DFT results

r2SCAN meta-GGA gives a K substitutional on Sr in CsSrBi (P4/nmm, tetragonal) (1 out of 8) a largest local magnetic moment (spin contribution) of 0.092 μ_B. DD-r2SCANH gives a Ru substitutional on Ag in delafossite AgInO2 (R-3m, rhombohedral) (1 out of 7) (remark: doubtful: differences from other cells or methods may come from unequal k-meshes, smearings or other settings) a largest local magnetic moment (spin contribution) of 1.738 μ_B. PBEsol+SOC predicts that C12H24MnN6O2S4 (P21/c, monoclinic) has a largest local magnetic moment (spin contribution) of 4.409 μ_B and a maximum magnitude of the site-projected orbital moment of 0.002 μ_B. HSE06 hybrid DFT predicts that ZnCoSe2 (P-4m2, tetragonal) (remark: not the ground state) has a largest local magnetic moment (spin contribution) of 2.589 μ_B. r2SCAN+rVV10 predicts that SrCoS2O8 (C2/m, monoclinic) (fixed BaCoS2O8 cell) has a largest local magnetic moment (spin contribution) of 2.647 μ_B. r2SCAN meta-GGA gives Ca2Mn2O2SSe (P1) a largest local magnetic moment (spin contribution) of 3.954 μ_B. B3LYP predicts that AgMnInTe3 (Cm, monoclinic) (spin spiral, turn angle 120°) has a largest local magnetic moment (spin contribution) of 4.299 μ_B and an energy difference ΔE with respect to the FM-initialised solution of -51.51 meV per Mn atom. optB88-vdW+U predicts that BiCrBr6 (C2, monoclinic) has a largest local magnetic moment (spin contribution) of 3.105 μ_B. rVV10+U+SOC predicts that Gd2CN2O2 (P-3m1) has a largest local magnetic moment (spin contribution) of 6.790 μ_B and a maximum magnitude of the site-projected orbital moment of 0.007 μ_B. HSE06 hybrid DFT gives V3Ru2Fe2 (C2/m, monoclinic) (↑↑ spin arrangement) a largest local magnetic moment (spin contribution) of 2.918 μ_B. DFT (PBEsol) predicts that LiLa2RuO6 (P21/c, monoclinic) (uniaxial [100] strain of -1%) has a largest local magnetic moment (spin contribution) of 1.858 μ_B, an E_strain of 0.502 meV per atom and a σ (uniaxial, tension positive) of -1.295 GPa. In the lab, unstrained LiLa2RuO6 (P21/c) shows an ordered moment of 2.2 μB (powder, for Ru, neutron diffraction). r2SCAN meta-GGA predicts that Sr2CoN2O8 (C2/m, monoclinic) has a largest local magnetic moment (spin contribution) of 2.633 μ_B.